Computed values

formula, space group, case, functional, remark, result, measured
α-Ga2O3, R-3c, -, DFT-PBEsol, without LO-TO splitting, top zone-centre optical mode 669 cm⁻¹, "Ga2O3 (corundum, R-3c): highest zone-centre phonon 686.7 cm⁻¹ (film, Raman scattering)"
Zn2GaMg, Pmma, -2% uniaxial deformation along [001], DFT-PBEsol, -, DOS within ~0.2 eV of EF 0.304 states/eV per atom; E_strain 1.567 meV per atom; uniaxial stress σ (positive in tension) -1.386 GPa, -
CsCuSe4, P212121, -, r2SCAN+rVV10, -, elastic stiffness constant C11 76.9 GPa; elastic stiffness constant C12 7.7 GPa; elastic stiffness constant C13 8.6 GPa; elastic stiffness constant C22 29.4 GPa; elastic stiffness constant C23 9.5 GPa; elastic stiffness constant C33 27.6 GPa, -
La3GeTe2(001) surface, Immm, -, RPBE, -, DFT-RPBE adsorption energy E_ads of H 0.03 eV, -
HfNb2MoC4, C2/m, -1.5% uniaxial deformation along [001], DFT-PBEsol, -, volume 11.0 Å3/atom, -
Tb5P2S3, Immm, -, DFT (r2SCAN), -, lowest plasma energy ħω_p over all polarisations 5.03 eV; median-to-maximum ratio of the plasma frequencies along the three principal axes 0.92; α_sol (flat surface) 41 %; visible light transmittance of a film 200 nm thick 7 %; plasmonic figure of merit −ε′/ε″ at 555 nm 0.00; reflectance R at λ = 555 nm 8 %, -
Ca3CdF4Cl4, Pm, -, LC-ωPBE, -, calculated E_gap 11.25 eV, -
Ca3Ir8B6, Fmmm, -, DFT (r2SCAN), -, intensity reflection coefficient at 450 nm 43 %; intensity reflection coefficient at 550 nm 46 %; intensity reflection coefficient at 633 nm 50 %; intensity reflection coefficient at 650 nm 50 %, -
IGZO, P2/m, "F–Hf complex (F_i–Hf_In), ordered arrangement of the alloy atoms", hybrid DFT (HSE06), Hf_In–F_i can rearrange into a lower defect; F_i can rearrange into a lower defect, "complex binding energy (isolated defects minus complex) for EF = Ev + Eg/2 0.34 eV; complex binding energy (isolated defects minus complex) for n-type limit, EF = Ec 0.34 eV; complex binding energy (isolated defects minus complex) for neutral defects 2.42 eV", -
BaSi7N10, Pc, -, DFT (r2SCAN), signs depend on the cell's orientation, 42 component of the linear electro-optic tensor r -0.07 pm/V; 31 component of the linear electro-optic tensor r 0.07 pm/V; 21 component of the linear electro-optic tensor r 0.06 pm/V; 11 component of the linear electro-optic tensor r -0.03 pm/V, -
Cr(SO4)F, P-1, at T = 600 K, r2SCAN+U, -, 50% thermal conductivity accumulation frequency at 100 nm grain size 100 cm⁻¹; 90% thermal conductivity accumulation frequency at 100 nm grain size 407 cm⁻¹, -
MgPaI6, C2/m, -, r2SCAN+rVV10, -, valence band effective density of states Nv at 300 K 2.5e+21 cm^-3; ΔE to next VB (same spin) 1.14 eV; magnitude of the VBM offset between spin channels 1.17 eV, -